- CdHgCa (P-62m): PET-OMAD, Reuss's bound at 300 K, on a structure that the potential relaxed and DFT didn't Reuss-averaged bulk modulus B_R at 300 K (ML potential) 31.4 GPa
- TiFeO3 (C2/c): r2SCAN+U mass density 4.67 g/cm^3, decomposition energy ΔE_d (compound minus competing phases) 50 meV/atom [measured: TiFeO3 (ilmenite, R-3): density = 4.79 g/cm³]
- PdZr2N (Cmcm): GGA-PBEsol theoretical energy band gap 0.00 eV
- Hf4CN2 (I4/mmm): PET-MAD-S 1.6 (machine-learned potential) lowest zone-centre optic mode frequency (negative when imaginary) 130.7 cm^-1
- Ti2PbBaO6 (P4mm), temperature: 300, bands: hse06, carriers: holes, doping: 19: AMSET (r2SCAN's bands fitted to HSE06's, with spin-orbit coupling) S (AMSET, p = 10¹⁹ cm⁻³, T = 300 K) 176 μV K⁻¹, p-type PF_max (AMSET, 300 K) 4.2 μW/(cm K²), dimensionless figure of merit at 300 K, optimized over hole concentration, for an assumed phonon thermal conductivity 0.12
- Hf3B4As (P-6m2): r²SCAN mean atomic volume 12.0 A^3/atom
- CeOF (P4/nmm): r²SCAN heat of formation -4.05 eV/atom
- CsRbCoH5 (P21/m): HSE theoretical E_g^dir 3.28 eV
- zinc-blende AlAs (F-43m), +1.5% biaxial strain in the (110) plane: CHGNet 0.3.0 (machine-learned potential) lowest zone-centre optic mode frequency (negative when imaginary) 203.2 cm^-1
- GaCuBr4 (P-42c): r²SCAN mean atomic volume 29.6 A^3/atom
- Cu2Ge3As4 (I-4m2): a learned potential, Reuss's bound at 300 K, on a structure that the potential relaxed and DFT didn't Reuss-averaged bulk modulus B_R at 300 K (ML potential) 74.2 GPa
- Ga3Ba3SbSi2O14 (P321): r2SCAN, for one domain at 0 K magnitude of the longitudinal piezoelectric coefficient d_33 along c 0.0 pC/N
- OsB2 (P6_3/mmc): r²SCAN heat of formation -0.22 eV/atom
- Ru2Nb (I4/mmm), at the lattice parameters of MoRu2: r2SCAN+SOC DOS within ~0.2 eV of E_F 0.815 states/eV per atom, average Fermi velocity 4.322 10⁵ m/s
- ZnBeSe2 (R3m), biaxially strained by +1% in the (0001) plane: PET-OMAD-S (machine-learned potential) energy difference ΔE with respect to the unstrained lattice 1.755 meV/atom, mean biaxial stress (tension positive) 1.417 GPa
- ZrTa2C3 (P-3m1): LAK heat of formation -0.81 eV/atom
- SrAs2 (I4/mmm): r2SCAN+rVV10 theoretical energy band gap 0.00 eV
- chalcopyrite GaLiTe2, at 0.5 GPa: GGA-PBEsol (remark: without LO-TO splitting) highest Γ-point phonon frequency 333 cm^-1 [measured: GaLiTe2 (I-42d) at ambient pressure: highest zone-centre phonon = 340 cm⁻¹ (Raman and infrared spectra)]
- 2H-SiC (P63mc), -2.25% biaxial strain in the (10-10) plane: GFN1-xTB (tight binding) (remark: without LO-TO splitting) highest Γ-point phonon frequency 766 cm^-1 [measured: unstrained SiC (3C (zinc blende), F-43m): highest zone-centre phonon = 797.5 cm⁻¹ (292 K, FTIR reflectance)]
- Ti5Ca6GeO18 (P2_1): r²SCAN mass density 4.23 g/cm^3, decomposition energy ΔE_d (compound minus competing phases) 5 meV/atom, atomization energy per atom 6.32 eV/atom
- CdAc2O4 (I4/mmm): r²SCAN mass density 8.78 g/cm^3, decomposition energy ΔE_d (compound minus competing phases) 51 meV/atom, atomization energy per atom 5.66 eV/atom
- BeMgCl4 (P-42c): r2SCAN+rVV10 heat of formation -1.91 eV/atom
- Ca4LaC2 (I4/mmm): r²SCAN mass density 2.43 g/cm^3, atomization energy per atom 4.05 eV/atom, electronic density of states at the Fermi level N(E_F) 0.71 per eV per atom
- Bi2CaS4 (C2/m): r2SCAN+rVV10 mass density 5.03 g/cm^3, decomposition energy ΔE_d (compound minus competing phases) 24 meV/atom, atomization energy per atom 3.79 eV/atom
- La2Sr7O10 (R-3m): HSE theoretical energy band gap 4.72 eV
- LuSbO4 (P2/c): HSE theoretical E_g^dir 4.43 eV
- YCsTe2 (P3m1): r2SCAN+rVV10 Fröhlich α_e 1.68, binding energy of the large electron polaron 34.2 meV, mean LO-phonon energy E_LO 20 meV, static dielectric constant ε_0 in the Fröhlich polaron model 11.3
- VTi2CN2 (I4/mmm): GGA-PBEsol mean atomic volume 9.1 A^3/atom
- Sn3Zn2Hg3Rh8 (Pm-3m): r²SCAN compression modulus 177 GPa
- Bi2AcLiTe (P4/nmm), wavelength: 633, thickness: 10: r²SCAN chroma C* 23, flat-surface absorptance averaged over the solar spectrum 40 %, T_vis (daylight, 10 nm thick film) 64 %, hyperbolic bandwidth 1.38 eV, reflectance contrast between polarisations at 633 nm 39 points
- BN (Imm2): r2SCAN+D4 heat of formation -1.27 eV/atom [measured: BN (hexagonal, P63/mmc): formation enthalpy = -252.3 kJ/mol (298 K)]
- Mn2SrN2 (I4/mmm): HSE theoretical E_g^dir 1.61 eV